crystal & space group & functional & result & experimental value \\
\hline
UOs2BeSi & P4/nmm & r2SCAN meta-GGA & calculated density 14.02 g cm⁻³; cohesive energy (E_coh) 6.45 eV/atom; N(EF) 0.726 per eV per atom & - \\
K3TaTe4 & P-421c & GGA-PBE & net magnetic moment μ 0.00 μB/atom & - \\
Li-doped (10^18.9 cm⁻³) ZnTe alloyed with 20% CdTe and grown at 950 °C with an anion share of 1 & - & HSE (33% exact exchange) defect energies in mass action & log₁₀ of the valence-band hole concentration in cm⁻³ 18.88; μ − μ_sat -0.436 eV & - \\
rock-salt strontium telluride & Fm-3m & WC & calculated smallest direct gap 2.330 eV & smallest direct gap 3.6 eV (optical spectroscopy) \\
Ba4CdGe6 & P-6m2 & GGA-PBE & transport spin polarisation Pt (negative for minority spin) 0.0 %; plasma frequency anisotropy ωp,max/ωp,mid 1.7 & - \\
NaZnSb & P4/nmm & GGA-PBEsol & ξ_clean 234 nm; λ⟨ω²⟩ 32 meV²; spread of SC gap Δ(k) over the FS 119 %; clean-limit London penetration depth 160 nm; electron-phonon-coupling-weighted log-average phonon energy 2.2 meV & - \\
Rb2CrBr4 & P4/mmm & r2SCAN+U & calculated density 3.34 g cm⁻³; formation energy with respect to competing phases 17 meV atom⁻¹ & - \\
Bi(IO3)3 & R-3 & r2SCAN, of the electrons alone, at long wavelengths & linear birefringence 0.204; refractive index 2.083 & - \\